mBEEF run on orthorhombic ordered Hf0.5Ti0.5PdW (Imm2) finished: electronic density of states near the Fermi level (within about 0.2 eV) = 0.937 states/eV per atom
hybrid DFT (HSE06) run on infinite-layer CaCuO2, -1% [100] uniaxial strain finished: electronic density of states near the Fermi level (within about 0.2 eV) = 0.139 states/eV per atom, strain energy per atom = 0.693 meV/atom, tension-positive uniaxial stress = -1.929 GPa
DFT (r2SCAN) run on trigonal Ti2C (R-3m) finished: electronic density of states near the Fermi level (within about 0.2 eV) = 0.670 states/eV per atom, ⟨v_F⟩ = 2.974 10⁵ m/s, arithmetic mean of the Voigt and Reuss shear moduli = 67.44 GPa, E_Hill = 175.0 GPa, single-crystal elastic constant C11 = 328.8 GPa, single-crystal elastic constant C12 = 88.37 GPa
DFT (r2SCAN) run on tetragonal Sc5Cu4Al (P4/mmm) finished: electronic density of states near the Fermi level (within about 0.2 eV) = 0.650 states/eV per atom
r2SCAN+SOC run on orthorhombic PtRh2Cd (Cmmm) finished: electronic density of states near the Fermi level (within about 0.2 eV) = 0.951 states/eV per atom, ⟨v_F⟩ = 4.021 10⁵ m/s
DFT (r2SCAN) run on orthorhombic VWO5 (Amm2) finished: electronic density of states near the Fermi level (within about 0.2 eV) = 0.203 states/eV per atom, spin polarization around the Fermi energy = 85.92 %, maximum local spin moment = 0.832 μB
MS2 run on SrPd2Sn2 (P4/nmm) finished: electronic density of states near the Fermi level (within about 0.2 eV) = 0.480 states/eV per atom
DFT-LDA run on L10 NbIr finished: electronic density of states near the Fermi level (within about 0.2 eV) = 0.786 states/eV per atom, ⟨v_F⟩ = 6.398 10⁵ m/s
MS-PBEl run on tetragonal CdSnS2 (P4/mmm) finished: electronic density of states near the Fermi level (within about 0.2 eV) = 0.164 states/eV per atom, ⟨v_F⟩ = 6.762 10⁵ m/s
DFT (PBEsol) run on orthorhombic RuCoCu2Al5 (Imm2) finished: electronic density of states near the Fermi level (within about 0.2 eV) = 0.562 states/eV per atom, spin polarization around the Fermi energy = -3.39 %, maximum local spin moment = 1.003 μB
DFT-LDA run on PbGe3 (R3m) finished: electronic density of states near the Fermi level (within about 0.2 eV) = 0.090 states/eV per atom, arithmetic mean of the Voigt and Reuss shear moduli = 34.62 GPa, E_Hill = 86.26 GPa, single-crystal elastic constant C11 = 106.2 GPa, single-crystal elastic constant C12 = 32.98 GPa, single-crystal elastic constant C13 = 29.51 GPa
DFT (r2SCAN) run on cubic Sc3GaO (Pm-3m), in the unit cell of Sc3FeO finished: electronic density of states near the Fermi level (within about 0.2 eV) = 0.603 states/eV per atom
vdW-DF-cx run on orthorhombic Ru4Pt (Immm) finished: electronic density of states near the Fermi level (within about 0.2 eV) = 0.867 states/eV per atom
hybrid DFT (HSE06) run on Nb, (111)-cut slab, thickness of about 11 Å, with substitution of the outermost Nb by Ti finished: electronic density of states near the Fermi level (within about 0.2 eV) = 0.962 states/eV per atom
DFT (r2SCAN) run on tetragonal ordered Pd4Te0.5S0.5 (P-4), [110], [001] shear strain component = +4.5% finished: electronic density of states near the Fermi level (within about 0.2 eV) = 0.462 states/eV per atom, strain energy per atom = 3.925 meV/atom, shear stress τ = 1.670 GPa
SCAN run on trigonal PbGe5Si2 (P3m1) finished: electronic density of states near the Fermi level (within about 0.2 eV) = 0.120 states/eV per atom
rev-vdW-DF2 run on tetragonal CdSiN2 (I-4m2), in the unit cell of CdCN2 finished: electronic density of states near the Fermi level (within about 0.2 eV) = 0.081 states/eV per atom
r2SCAN+D3(BJ) run on trigonal WTi2S5Te (P3m1) finished: electronic density of states near the Fermi level (within about 0.2 eV) = 0.505 states/eV per atom, spin polarization around the Fermi energy = -0.97 %, maximum local spin moment = 0.132 μB
revTPSS run on trigonal TaTi2SiC4 (P3m1) finished: electronic density of states near the Fermi level (within about 0.2 eV) = 0.276 states/eV per atom
DFT (PBEsol) run on orthorhombic Sr3PdP4(010) slab (Immm), 13.6 Å thick layer finished: electronic density of states near the Fermi level (within about 0.2 eV) = 0.396 states/eV per atom
SCAN run on tetragonal TaSc2Ru3 (P4/mmm) finished: electronic density of states near the Fermi level (within about 0.2 eV) = 0.282 states/eV per atom
DFT (PBEsol) run on hexagonal FeB (P-6m2) finished: electronic density of states near the Fermi level (within about 0.2 eV) = 0.432 states/eV per atom, ⟨v_F⟩ = 3.684 10⁵ m/s
vdW-DF3-opt1 run on CoSi (Immm), +3.38% shear strain between [010] and [001] finished: electronic density of states near the Fermi level (within about 0.2 eV) = 0.549 states/eV per atom, ⟨v_F⟩ = 2.977 10⁵ m/s, strain energy per atom = 5.446 meV/atom, shear stress τ = 4.468 GPa
DFT (PBEsol) run on tetragonal ScRhCu2(100) slab (I4/mmm), 7.3 Å thick layer finished: electronic density of states near the Fermi level (within about 0.2 eV) = 0.390 states/eV per atom
DFT (r2SCAN) run on hexagonal AlNb2B6 (P6/mmm), in the unit cell of MgNb2B6 finished: electronic density of states near the Fermi level (within about 0.2 eV) = 0.245 states/eV per atom
r2SCAN+rVV10 run on tetragonal Mg2Rh(110) slab (I4/mmm), 8.9 Å thick layer (remark: doubtful) finished: electronic density of states near the Fermi level (within about 0.2 eV) = 0.447 states/eV per atom
DFT (r2SCAN) run on LuAgSn, (10-10)-cut slab, film thickness ~8 Å finished: electronic density of states near the Fermi level (within about 0.2 eV) = 0.602 states/eV per atom
DFT-LDA run on Fe3Ge (Pm-3m), -2% uniaxial strain along [111] finished: electronic density of states near the Fermi level (within about 0.2 eV) = 0.953 states/eV per atom, ⟨v_F⟩ = 2.035 10⁵ m/s, spin polarization around the Fermi energy = -66.64 %, maximum local spin moment = 2.094 μB; vs measured: unstrained Fe3Ge (Pm-3m): ordered moment = 2.2 μB (for Fe, magnetization and Mossbauer spectroscopy)
rVV10 run on monoclinic MgPt2Si2 (C2/m) finished: electronic density of states near the Fermi level (within about 0.2 eV) = 0.279 states/eV per atom
DFT-LDA run on orthorhombic Pt3Ag5 (Cmmm), [100], [010] shear strain component = +2.25% finished: electronic density of states near the Fermi level (within about 0.2 eV) = 0.479 states/eV per atom
DFT (r2SCAN) run on hexagonal Hf3PtAl3Si2 (P-62m) finished: electronic density of states near the Fermi level (within about 0.2 eV) = 0.691 states/eV per atom
DFT (PBEsol) run on tetragonal Ni3Co4Al (P4/mmm) finished: electronic density of states near the Fermi level (within about 0.2 eV) = 1.209 states/eV per atom, spin polarization around the Fermi energy = -64.91 %, maximum local spin moment = 1.497 μB